r²SCAN+rVV10 with independent particles and HSE06's gap, where absorption reaches 1 per μm predicts that CuRbSe3Zr (Cmcm, No. 63) (after r2SCAN+rVV10 structural relaxation) has a calculated E_g (optical) of 1.04 eV. When CuRbSe3Zr (Cmcm) is measured, the band gap is 0.95 eV (diffuse reflectance).

r²SCAN with independent particles and G0W0's gap, where absorption reaches 1 per μm predicts that CaO6Ta2 (Pnma, No. 62) (r2SCAN-optimized structure) has a calculated E_g (optical) of 5.70 eV. Experimentally, CaO6Ta2 (phase not stated) has a band gap of 4.0 eV.

G0W0 and the Wannier-Mott model, for the lowest exciton, which may be dark or indirect gives Tl2SnS3 (C2/m) (on the r2SCAN+rVV10 structure) (remark: with the binding by the Wannier–Mott model) a calculated E_g (optical) of 1.82 eV. Measurements on it find a band gap of 1.44 eV (monoclinic).

G0W0 and the Wannier-Mott model, for the lowest exciton, which may be dark or indirect predicts that SeZn (r2SCAN-optimized structure) (remark: with the binding by the Wannier–Mott model) has a calculated E_g (optical) of 2.73 eV. As measured, SeZn (F-43m) has a band gap of 2.7 eV (bulk).

G0W0 and the Bethe-Salpeter equation, for the lowest exciton, which may be dark or indirect gives scheelite O4SrW (I41/a, No. 88) (r2SCAN-optimized structure) a calculated E_g (optical) of 5.20 eV.